DFT results

With r2SCAN + SOC, we obtain for MnAg₂Cl₄ [I4̄2m, #121] a magnetocrystalline anisotropy coefficient of 0.026 MJ/m³ and an E_MAE of 0.029 meV per magnetic atom.
With r²SCAN, we obtain for BaPd2Zn [R-3m] a λ_dip (reflectance) of 450 nm and a dip reflectivity R_dip of 40 %.
With N12-SX, we obtain for AlIn₃As₂Sb₂ [Amm2, #38] a computed minimum vertical band gap of 0.511 eV.
Calculations on V(110) bonded to CeO₂(111) with r2SCAN+rVV10 yield an interface spacing of 1.25 Å.
Calculations on Na₂O₂ [P6̄2m, #189] with r2SCAN0 yield an average volume per atom of 11.9 A^3/atom. Measurements on Na2O2 (P-62m) find a volume of 12.48 Å³/atom (diffraction).
With r2SCAN+rVV10, we obtain for CsSnSbI6 [P312] an energy above hull (E_hull) of 70 meV atom⁻¹, a cohesive energy of the solid of 2.45 eV atom⁻¹, a D_calc of 4.24 g/cm^3 and a SOC-corrected formation energy of -0.679 eV atom⁻¹.
With r²SCAN, we obtain for Pd7AsP2 [I4/mmm] an imaginary part of the dielectric constant due to interband transitions at 0.5 eV of 54, an imaginary part of the dielectric constant due to interband transitions at 0.75 eV of 80, an imaginary part of the dielectric constant due to interband transitions at 1 eV of 51, an imaginary part of the dielectric constant due to interband transitions at 1.25 eV of 34, an imaginary part of the dielectric constant due to interband transitions at 1.5 eV of 22 and an imaginary part of the dielectric constant due to interband transitions at 2 eV of 18.
Calculations on MoO₂ [I4/m, #87] with r2SCAN+U yield a G-modulus of 32 GPa and an E of 89 GPa.
Calculations on NiAl2O4 [Cm] with HSE yield a largest unsigned sphere-projected magnetic moment among nickel sites of 1.69 μ_B.
Calculations on amorphous Ge–Sb–Se–S (26 at.% Ge, 6 at.% Sb, 34 at.% Se and 34 at.% S) with a learned potential yield a mass density ρ_m of 3.436 g/cm^3 and a total atom concentration of 32.364 atoms/nm³.
Calculations on the (110) surface plane of MoO₃ [Pna2₁, #33] (outermost layer a half-occupied layer of O, subsurface a half-occupied layer of O and Mo₂O₃, from the bulk band edges) with HSE yield a VBM depth below vacuum of 8.78 eV. As measured, MoO3 (Pnma) has a surface ionisation energy of 9.5 eV.
With r²SCAN, we obtain for YCu11Si [C2/m] a mean net atomic charge of Y from Bader analysis of 1.78 e, a mean net atomic charge of Cu from Bader analysis of -0.16 e and a mean net atomic charge of Si from Bader analysis of -0.07 e.